Calculated properties

crystal  space group  system  lab value  method  result
magnesium tungstate  Imm2, no. 44  -  MgWO4 (P2/c): band gap = 4.95 eV (77 K, excitation threshold of thermally stimulated luminescence)  GGA-PBE  theoretical minimum direct band gap 5.12 eV
RbKAu<sub>2</sub>I<sub>4</sub>  I222, no. 23  -  -  r2SCAN+rVV10  magnetization M 0.00 μ_B/atom
wurtzite ZnO  P63mc  at 4 GPa  ZnO (P63mc) at ambient pressure: volume = 11.90 Å³/atom (293 K, diffraction)  GGA-PBEsol  cell volume per atom 11.5 Å³/atom
Dy<sub>5</sub>Pd<sub>2</sub>Pt  Cmcm, no. 63  -  -  r²SCAN  ΔE<sub>f</sub> -0.85 eV per atom
CrTi(BO3)2  R-3  -  -  r2SCAN+U  theoretical density 3.98 g cm⁻³; formation energy with respect to competing phases -2 meV per atom
LiB<sub>2</sub>H<sub>7</sub>  I-4, no. 82  -  -  GGA-PBE  theoretical band gap 6.55 eV
Ti<sub>3</sub>Ir<sub>2</sub>B<sub>2</sub>  Cmmm, no. 65  -  -  r²SCAN  cell volume per atom 12.1 Å³/atom
lead tetrafluoride  R-3c, no. 167  -  -  r2SCAN+rVV10  shear modulus of elasticity 10.2 GPa; Young's modulus 26.7 GPa
Mg<sub>3</sub>In<sub>2</sub>N<sub>4</sub>  P-3m1, no. 164  -  -  r²SCAN  cell volume per atom 13.1 Å³/atom
NbRuAs  F-43m, no. 216  -  -  GGA-PBEsol  theoretical density 8.69 g cm⁻³
Tl5InS3  P3  -  -  HSE  theoretical minimum direct band gap 0.55 eV
Mg<sub>2</sub>AsI  R-3m, no. 166  -  -  r2SCAN, averaged at 300 K  mean hole effective mass m<sub>h</sub>* 1.319 m0